With r²SCAN+rVV10, we obtain for RbNaGeF6 (F-43m) a ΔE_f of -2.98 eV/atom.

Calculations on YSc2Se3Cl3 (P-1) with r²SCAN+rVV10 yield a volumetric mass density of 3.73 g/cm3, a formation energy with respect to competing phases of 29 meV/atom and a cohesion energy of 5.02 eV/atom.

With r²SCAN, we obtain for CoGa10 (P4/mmm) a root-mean-square Fermi speed ⟨v_F²⟩^(1/2) of 9.08 10⁵ m/s and an anisotropy ratio of the plasma frequency (max/min) of 1.51.

Calculations on a sheet of TiSeTe (P3m1) (2-layer stack) with PBE+D3(BJ) yield a cleavage energy E_cl of 0.60 J/m^2.

With r²SCAN, for the best-conducting or the mean polarisation, we obtain for SrAl4 (I4/mmm) an energy of the first plasmon for the polarisation of highest conductivity or averaged over polarisations of 12.86 eV.

With LAK, we obtain for MgGeN2 (R3m) (+2% equibiaxial strain in (0001), other strain components zero) a calculated E_g (direct) of 0.561 eV. In the lab, MgGeN2 (Pna21) shows a band gap of 4.28 eV (film, optical transmittance).

With PET-OMAD-S (machine-learned potential), we obtain for ZrTiN2 (P4/mmm) an isotropic shear modulus μ (Hill approximation) of 145.3 GPa, a VRH Young's modulus of 366.7 GPa, a maximum zone-centre vibrational frequency of the computational cell of 586.8 cm-1, an energy of mixing ΔE_mix (reference states: TiN and ZrN, both in space group Fm-3m) of 76.44 meV/atom, a ν (Hill average) of 0.262 and a polycrystalline longitudinal elastic wave velocity v_l of 8.315 km s⁻¹.

Calculations on NbSb (P6_3/mmc) with r²SCAN yield a net spin moment of 0.00 Bohr magnetons per atom.

With GGA-PBEsol, we obtain for CaSeO4 (I41/a) an elastic modulus C33 of 119.2 GPa, an elastic modulus C44 of 38.41 GPa, a ν (Hill average) of 0.293, a polycrystalline longitudinal elastic wave velocity v_l of 5.834 km s⁻¹, a speed of sound (shear waves, polycrystal) of 3.154 km s⁻¹ and a Debye temperature from elastic constants of 453.6 K.

With GGA-PBEsol, we obtain for TiCuAl (I4mm) a calculated energy band gap of 0.00 eV.

Calculations on Nb4TcSi (P4/mcc) with r²SCAN yield a volumetric mass density of 8.11 g/cm3, a cohesion energy of 6.33 eV/atom and an electronic density of states at the Fermi level N(E_F) of 1.03 per eV per atom.

Calculations on Cu4Mn3O8 (C2/m) with GGA-PBE yield a net spin moment of 0.00 Bohr magnetons per atom.

With r²SCAN, we obtain for Ti2Ir2Al (I4/mmm) a volumetric mass density of 11.65 g/cm3, a cohesion energy of 6.37 eV/atom and an electronic density of states at the Fermi level N(E_F) of 0.27 per eV per atom.

With r²SCAN, we obtain for NiAs-type AlAs a volumetric mass density of 4.68 g/cm3, a formation energy with respect to competing phases of 318 meV/atom, a cohesion energy of 3.54 eV/atom and an electronic density of states at the Fermi level N(E_F) of 0.14 per eV per atom. As measured, AlAs (zincblende, F-43m) has a density of 3.76 g/cm³ and a cohesive energy of 179 kcal/mol, or 3.88 eV per atom.

With r²SCAN, we obtain for beta-Ga2Se3 (Cc) a volumetric mass density of 4.95 g/cm3, a formation energy with respect to competing phases of -21 meV/atom and a cohesion energy of 3.36 eV/atom. Experimentally, Ga2Se3 (phase not stated) has a cohesive energy of 3.37 eV per atom (heats of formation).

Calculations on PdTa2Se5 (Cmcm) with r²SCAN+rVV10 yield a net spin moment of 0.00 Bohr magnetons per atom.